DFT results

Calculations on Ti6SnSb in Pm-3, No. 200 with r2SCAN meta-GGA yield a plasma frequency of 2.74 eV, a rms Fermi velocity of 2.17 ×10⁵ m/s, a resistivity times mean free path of 16.6 ×10⁻¹⁶ Ω m² and a spin polarisation of current of 19 %.
Calculations on ZnTe in P6_422, No. 181 with vdW-DF2 yield a volume of 29.8 Å³ per atom. Experimentally, ZnTe (F-43m) has a volume of 28.08 Å³/atom (diffraction).